trigonal Na3SeS2 (space group P321), (11-20) surface plane; r2SCAN+rVV10 (remark: may be polar); surface energy: 0.5 J/m2
monoclinic Li3Mg2WO6 (space group C2/m); HSE; computed least direct gap: 1.86 eV
monoclinic La2Fe2P2N (space group C2/m); PET-OMat-S (machine-learned potential); lowest optical phonon at the zone centre (negative if imaginary): 89.81 cm⁻¹
Li3Zn2SbO6 (space group C2/m); r²SCAN; electronic permittivity: 3.57; ionic permittivity: 15.4; refractive index: 1.89; birefringence: 0.151; reflectance below the gap: 0.095; electronic polarisability: 12.7 Å³ per formula unit
orthorhombic ErSi (space group Cmcm); BLYP; energy of formation: -0.7 eV/atom
BiScTeO6 (space group P-31c); r²SCAN; nearest neighbours (Te–O): 1.93 Å; nearest neighbours (Sc–O): 2.10 Å; nearest neighbours (Bi–O): 2.39 Å
monoclinic TmMoO4F (space group P2_1/c); r²SCAN; mean Bader charge (Tm): 2.33 e; mean Bader charge (Mo): 2.78 e; mean Bader charge (O): -1.08 e; mean Bader charge (F): -0.80 e
tetragonal Sc3Cu2Ag (space group P4/mmm); r²SCAN; resistivity times mean free path along worst axis: 12.5 ×10⁻¹⁶ Ω m²
BaTiF6 (space group R-3m); r²SCAN; elongation of the equilibrium shape: 1.56; flatness of the equilibrium shape: 1; share of the equilibrium shape on its main form of face: 68 %; mean surface energy of the equilibrium shape: 0.32 J/m²; formation energy of a 5 nm particle: -3.934 eV per atom; sphericity of the equilibrium shape: 0.88
La8RhAl2 (space group Immm); r²SCAN; permittivity at 633 nm (ε1): -9.0; permittivity at 633 nm (ε2): 24
cubic LaSc3S4 (space group Pm-3m), +1.5% biaxial strain in the (001) plane; GGA-PBEsol (remark: without LO-TO splitting); top optical phonon: 391 cm-1
Mg3Ni4P4 (space group Immm); r²SCAN; colour CIELAB (L*): 70; colour CIELAB (a*): 2; colour CIELAB (b*): 5; colour CIELAB (C*): 5
rhombohedral YMg2Ni9 (space group R-3m); r²SCAN; mean Bader basin volume (Y): 13.8 Å³; mean Bader basin volume (Mg): 5.7 Å³; mean Bader basin volume (Ni): 14.5 Å³
tetragonal Ca4PtAg3 (space group P4/mmm); r²SCAN; reflectance (450 nm): 52 %; reflectance (550 nm): 70 %; reflectance (633 nm): 72 %; reflectance (650 nm): 72 %
AgIBr2 (space group C2/m), (100) surface, 3.7 Å film; r2SCAN+D4; surface energy: 0.2 J/m2
trigonal ZnS (space group P3m1); r²SCAN; powder d: 5.99 pm/V; largest d with pump and harmonic polarised alike: 11.5 pm/V; Miller ratio: 0.069 pm/V
FeCoNi3 (space group P4/mmm); r²SCAN; bulk modulus: 212 GPa
L12 MnNi3, titanium replacing nickel, 1 in 24; r²SCAN (remark: doubtful); density of states within about 0.4 eV of the Fermi level: 0.595 states/eV per atom; spin polarisation near the Fermi level: -25.65 %; net spin moment of the cell: 42.37 μB; largest spin moment on one atom: 3.627 μB
SrO2 (space group C2/c), -1.5% biaxial strain in the (001) plane; r²SCAN; volume: 15 Å³/atom; vs experiment: unstrained SrO2 (I4/mmm): volume 13.76 Å³/atom (diffraction)
interface between Pt3In and cadmium selenide (0001); r2SCAN with HSE06 band edges (remark: this method failed its lab check); electron barrier: -0.20 eV; hole barrier: 1.62 eV
cubic VRhSn (space group F-43m); r²SCAN; energy of formation: -0.3 eV/atom
CdSe/ZnTe on CdSe0.75Te0.25(110); HSE06 with spin–orbit coupling; electron barrier from the first layer into the second: 1.22 eV; hole barrier from the first layer into the second: -0.765 eV; computed first layer's gap: 1.27 eV; computed second layer's gap: 1.73 eV; vs experiment: the interface of ZnTe with CdSe: conduction band offset 1.35 eV (ZnTe's edge is the higher, film), valence band offset 0.64 eV (in size)
orthorhombic C2H5N3O4S2 (space group P2_12_12_1); r2SCAN+rVV10; mean Bader charge (C): 0.81 e; mean Bader charge (H): 0.49 e; mean Bader charge (O): -1.39 e; mean Bader charge (N): -0.98 e; mean Bader charge (S): 2.23 e
hexagonal Sr5V3O13 (space group P6_3/m); r²SCAN; volume: 16 Å³/atom